Formula, Space group, System, Theory, Volume [Å³ per atom], lab value
yttrium aluminum nitride (YAl3N4), Pmmm, -, r²SCAN, 10, -
cubic SrCl2, -, (110)-plane biaxial strain: +0.5%, GGA-PBEsol, 28, unstrained SrCl2 (Fm-3m): volume = 28.30 Å³/atom (diffraction)
copper manganese fluoride (CuMnF4), P2_1/c, -, r²SCAN, 11, -
iron nickel arsenide (Fe5NiAs6), C2/m, -, r²SCAN, 14, -
mercury cadmium oxide (Hg2CdO2), C2/m, -, r²SCAN, 17, -
rorisite (CaFCl), P4/nmm, at 6 GPa, LDA, 15, CaFCl (P4/nmm) at ambient pressure: volume = 17.23 Å³/atom (diffraction)
intermetallic Nb3In, Fm-3m, -, GGA-PBE, 19, Nb3In (Pm-3n): volume = 18.64 Å³/atom (diffraction)
scandium selenide (Sc2Se3), R-3, -, GGA-PBEsol, 24, -
γ-TiAl, P4/mmm, +3% biaxial strain in the (001) plane, GGA-PBEsol, 16, -
rocksalt ZrN, -, at p = 8 GPa, GGA-PBEsol, 11, ZrN (Fm-3m) at ambient pressure: volume = 11.99 Å³/atom (diffraction)
copper iron carbide (CuFe7C2), P4/mmm, (001)-plane biaxial strain: -0.5%, LDA, 10, -
ZrOF2·6H2O, P2/m, -, r2SCAN+rVV10, 9, -